Calculated properties

With r2SCAN meta-GGA, we obtain for SnCoCu$_6$S$_8$ in F$\bar{4}$3m a m(Cu) of -0.08 μ_B and a m(Co) of 2.05 μ_B.
With vdW-DF-cx, we obtain for LiPd$_2$Ca$_2$ in Immm a V/N of 20.9 Å^3/atom.
With PET-OMat-S (machine-learned potential), we obtain for aluminum substituting for iron ($\mathrm{Al_{Fe}}$) in L21 GaCo$_2$Fe (substitution level 1/8) a substitutional energy of -0.76 eV.
With r2SCAN meta-GGA, we obtain for Li8RhO6 in R-3 a per-atom electron population of the occupied Rh(4d) states of 7.0, an occupied Rh 4d band centre relative to the VBM of -3.36 eV, a per-atom electron population of the occupied O(2p) states of 5.3 and an occupied O 2p band centre relative to the VBM of -2.94 eV.
With r2SCAN meta-GGA, we obtain for monoclinic Pd₂HgLiF₈ in C2/m a V/N of 13.4 Å^3/atom.
With r2SCAN meta-GGA, we obtain for Al$_2$S$_3$ (dialuminum trisulfide) in C2/m an average nearest-neighbor distance at the 6-coordinate Al site of 2.429 Å.
Calculations on C on Si's site next to a vacancy of N in β-Si3N4 in P63/m with PBE0 (remark: C_Si–v_N(-3) can rearrange into a lower defect; C_Si–v_N can rearrange into a lower defect) yield a pairing energy for ($\mathrm{C_{Si}}$-$\mathrm{V_{N}}$)′′′ formed from $\mathrm{C_{Si}}$′′ + $\mathrm{V_{N}}$′ (energy released on pairing) of 1.65 eV.
With r²SCAN+rVV10 with HSE06 band edges, we obtain for a film of RbSmS$_2$ (10$\bar{1}$4) on BiNbO$_4$ (100) (remark: 4f levels left out) a valence band offset of RbSmS$_2$ with respect to BiNbO$_4$ of 1.64 eV.
Calculations on n-type carriers in Ba$_5$As$_2$OS in Cmc2$_1$ with HSE06 + SOC yield a largest ratio of power factor to scattering time at 300 K of 4.0 ×10¹⁰ W/(m K² s), a largest ratio of power factor to scattering time at 600 K of 9.9 ×10¹⁰ W/(m K² s) and a largest ratio of power factor to scattering time at 900 K of 16 ×10¹⁰ W/(m K² s).
Calculations on Y$_3$Te$_4$ in Pbam with the Boltzmann equation for a metal (r²SCAN, scaled by Ziman's formula, with PBEsol's spin-orbit correction) yield a Ziman resistivity ρ$_e$-ph at T = 77 K (r²SCAN plus SOC correction, if any) of 10.81 μΩ cm.
Calculations on Ag$_4$Te in I4/m with r2SCAN meta-GGA yield a calculated energy gap including spin-orbit interaction of 0.00 eV.
Calculations on SrTi4O8 in P-1 with r²SCAN+U yield a pressure coefficient of the band gap dE_g/dP of -37.3 meV/GPa, a calculated change in band gap per unit volumetric strain of 2.89 eV, a calculated dE_g^dir/d ln V of 2.47 eV, a normalized volume derivative of the magnetic moment, (V/M)(dM/dV) of 0.23 and a hydrostatic bulk modulus of 77.5 GPa.
With HISS, we obtain for a (11$\bar{2}$0) slab of ordered Mg$_{0.2}$Zn$_{0.8}$S$_{0.8}$Te$_{0.2}$ in R3m (5.9 Å slab) a surface electron affinity of 2.95 eV.
Calculations on InHfSc$_6$ in P4/mmm with r2SCAN meta-GGA yield a real part of the dielectric constant at a wavelength of 633 nm of -3.8 and an imaginary permittivity ε″ at 633 nm of 16.
Calculations on Mn2CuGa in P4/mmm with r2SCAN meta-GGA yield a crystal density of 7.33 g/cm3, an energy relative to competing phases of 79 meV atom⁻¹, a cohesive energy of 3.40 eV per atom and a density of states at the Fermi level of 0.61 per eV per atom.
With r²SCAN+rVV10, we obtain for Rb3YNp2Se6 in C2/m a total magnetic moment per atom of 0.67 Bohr magnetons per atom.
With HSE06 hybrid DFT, we obtain for Ag$_2$Li$_2$KNBr$_2$ in R$\bar{3}$m a m$_e$* of 0.31 m_0.
With r2SCAN meta-GGA, we obtain for SnBa$_2$O$_2$Se$_2$ in I4/mmm a m$_e$* of 0.22 m_0.
With r2SCAN meta-GGA, we obtain for β-lithium orthophosphate in Pmn2$_1$ (remark: signs depend on the cell's orientation) a r33 Pockels coefficient of 0.98 pm/V, a r13 Pockels coefficient of -0.40 pm/V, a r23 Pockels coefficient of -0.31 pm/V, a r51 Pockels coefficient of -0.28 pm/V and a r42 Pockels coefficient of -0.20 pm/V.
With r²SCAN shifted to the HSE06 gap + SOC, we obtain for Na2BaPbCl6 in R3 a direct absorption onset at α = 1 μm⁻¹ of 4.60 eV, a calculated optical absorption onset relative to E$_g$ of 0.03 eV, a direct absorption onset at α = 10 μm⁻¹ of 4.62 eV, an absorption coefficient at 589 nm from direct transitions of 0.00 per μm and an ideal solar cell efficiency η (thickness L = 0.5 μm, direct absorption) of 0.0 %.
With DFT (PBEsol), we obtain for PbGaHf$_4$ in I422 a frequency of the lowest Γ-point optical mode (negative values denote imaginary frequencies) of 41.53 cm⁻¹.
Calculations on Nb$_2$LaCaO$_6$ in R32 with MS-PBEl yield a calculated bandgap of 0.00 eV.
Experiment gives unstrained BN (F-43m) a refractive index of 2.1 (300 K, infrared). Experiment gives unstrained BN (hexagonal, P63/mmc) an exciton binding energy of 130 meV. With HSE06+BSE, we obtain for r-boron nitride in R3m (uniaxial strain ε = +2% along [11$\bar{2}$0]) a binding energy of the lowest zero-momentum exciton of 0.818 eV, an E$_X$ (lowest bright state) of 5.099 eV and a refractive index at 589 nm including excitonic effects of 2.221.
With r2SCAN meta-GGA, we obtain for a (100) slab of InCu$_4$Ca in F$\bar{4}$3m (terminated by half a plane of Ca, with 2 Cu beneath) a direction-averaged surface stress (tensile positive) of 1.5 N/m.